Simulation summary

Within DFT-PBEsol, L10 CoPt [No. 123] (ε_[001] = +1%, uniaxial) is found to have a mean density of states in a window of roughly ±0.2 eV centred on E_F of 1.076 states/eV per atom, a Fermi velocity averaged over the Fermi surface of 4.005 10⁵ m/s, a spin polarization near the Fermi level of -61.53 %, a maximum local spin moment of 1.869 μ_B, an E_strained − E_unstrained of 0.971 meV/atom and a stress along the uniaxial loading direction (positive for tension) of 2.379 GPa. Experiment gives CoPt (P4/mmm) an ordered moment of 1.7 μB (for Co, on a powder). trigonal RuAg3Co2 [No. 156] was studied in DFT (LDA), where its mean density of states in a window of roughly ±0.2 eV centred on E_F equals 0.998 states/eV per atom, its spin polarization near the Fermi level equals -27.90 % and its maximum local spin moment equals 1.706 μ_B.